Formula; Symmetry; Case; Method; Remark; Result
Ga5Ag2Mg; Pbam, No. 55; -; r2SCAN; -; atomic volume 17.8 A^3/atom
Cr2Hf; Fd-3m, No. 227; -; r2SCAN; -; "optical absorption per unit volume of a small spherical particle in water between 400 and 700 nm 12 μm²/μm³; optical absorption per unit volume of a small spherical particle in water between 700 and 1350 nm 3.5 μm²/μm³"
Fe5Hf; F-43m, No. 216; -; HSE12s; -; computed band gap 0.00 eV
HfNiS3; P-31c, No. 163; -; r²SCAN+rVV10; -; formation energy from the elements -1.22 eV atom⁻¹
CrAgTe2; R-3m, No. 166; (10-10) slab, thickness t = 5.7 Å; HSE06; -; work function φ 5.17 eV
C2H8NCl; P21/m, No. 11; -; r²SCAN+rVV10; -; C46 0.5 GPa
Ga2AgLiPo4; I-4, No. 82; -; HSE06+D3; -; "computed minimum direct energy gap 0.85 eV; density 7.23 g/cm3; formation energy with respect to competing phases 48 meV/atom"
CaNbNO2; P4mm; -; PBEsol; -; εs 22.7
ZnSrP2; Pnma, No. 62; -; r2SCAN; -; "R(450 nm) 34 %; R(550 nm) 32 %; R(633 nm) 31 %; R(650 nm) 30 %"
SnCdK2S4; I-4, No. 82; (100) slab, thickness t = 18.1 Å; HSE06; -; surface ionisation energy 6.42 eV
SiTeS4; P-1, No. 2; -; r²SCAN+rVV10; -; computed band gap 1.40 eV
IrNi8; I4/mmm, No. 139; -; PBEsol; -; "EPC constant λ for minority-spin electrons 0.37; minority-spin transport electron-phonon coupling constant 0.39"
CuRh3Ti2; P-3m1, No. 164; (10-10) slab, thickness t = 11.1 Å; rev-vdW-DF2; -; work function φ 4.24 eV
Cu2InGaO4; Pmma; -; r2SCAN; -; CBM effective mass 0.48 m₀
CaLaNiAu; Amm2; -; r2SCAN; -; "Au 5d electron count per atom (filled states) 9.7; band center ε_5d − EF of occupied Au states -5.10 eV"
ordered Zr0.2Ti0.8Ru; P4/mmm, No. 123; -; r2SCAN; -; "average Bader volume of Zr 12.6 Å^3; average Bader volume of Ti 9.2 Å^3; average Bader volume of Ru 20.1 Å^3"
B21.8Si8.8Al7.6O61.8 glass; -; -; r²SCAN with HSE06's shift; a learned potential made the glass; "computed Tauc gap energy ET 7.480 eV; n at 633 nm 1.505"
Rh3Ti; Pm-3m, No. 221; uniaxial strain ∥ [001]: -3%; HSE06; -; softest optical mode frequency at q = 0 (negative if unstable) 165.5 1/cm
RbCaH3; Pm-3m; -; LDA; -; CBM effective mass 0.46 m₀
CaAgF4; I4/mcm; -; PBEsol; -; atomic volume 13.7 A^3/atom
RhTiGe; Pnma, No. 62; -; r2SCAN; -; "Ti 3d electron count per atom (filled states) 2.8; band center ε_3d − EF of occupied Ti states -1.88 eV; Rh 4d electron count per atom (filled states) 8.3; band center ε_4d − EF of occupied Rh states -3.15 eV; Ge 4s electron count per atom (filled states) 1.4; band center ε_4s − EF of occupied Ge states -9.65 eV"
CaMnC2O6; R-3, No. 148; (01-12) slab, top layer a half layer of O, then a half layer of C2O2, a half layer of O and CaMn, from the bulk band edges; r²SCAN+U; -; surface ionisation energy 6.63 eV
Np3LiK4O12; I4/mmm, No. 139; -; r²SCAN+U; -; "distance to the convex hull 10 meV/atom; density 5.76 g/cm3"
LaBO3; C2/c; -; an estimate of Ce³⁺'s light (PBEsol ΔSCF and a learned potential's force constants, scaled to measurement); -; estimated Eem (Ce³⁺, 5d→4f) 3.46 eV